The ionization energy is 3.89 eV for cesium, 5.21 eV for barium, 5.58 eV for lanthanum, 5.54 eV for cerium, 5.47 eV for praseodymium and 5.53 eV for neodymium.